Values from experiment

Task: give the experimental result for Lu5Ir4Ge10 (Sc5Co4Si10 type, P4/mbm, 38 atoms per cell).
Answer: unit cell volume 700 Å³

Q: What unit cell volume has been measured for CaZnSn (P63mc, Z = 2)?
A: 141.3 Å³.

Task: give the experimental result for NbAl3 (TiAl3 type (D0_22), I4/mmm, Z = 4, face-centred F4/mmm cell).
Answer: unit cell volume 253 Å³

Task: give the experimental result for TaN (WC type, P-6m2, Z = 1).
Answer: unit cell volume 21.54 Å³

Task: give the experimental result for BaZnFe6O11 (Y-type hexagonal ferrite, R-3m, hexagonal axes, 114 atoms per cell).
Answer: unit cell volume 1305 Å³

Task: give the experimental result for HfP2 (orthorhombic PbCl2-type, Pnma, Z = 4, single crystal, 300 K, Pnma setting, single-crystal x-ray diffraction).
Answer: unit cell volume 197.7 Å³

Q: What unit cell volume has been measured for SmFeO3 (Pnma, 20 atoms per cell, powder XRD)?
A: 232.8 Å³.

Task: give the experimental result for C8H20N14Ni (P-1, Z = 1, 293 K, diffraction).
Answer: unit cell volume 367.7 Å³

Task: give the experimental result for ZrTe (P-6m2, 2 atoms per cell, diffraction).
Answer: unit cell volume 47.36 Å³

Task: give the experimental result for SrAgSb (P63/mmc, Z = 2, diffraction).
Answer: unit cell volume 167.6 Å³

Q: What unit cell volume has been measured for C10H4Cl2N2S (P-1, Z = 2, 299 K, diffraction)?
A: 503.5 Å³.

Q: What unit cell volume has been measured for Am2Zr2O7 (pyrochlore, Fd-3m, Z = 8)?
A: 1179 Å³.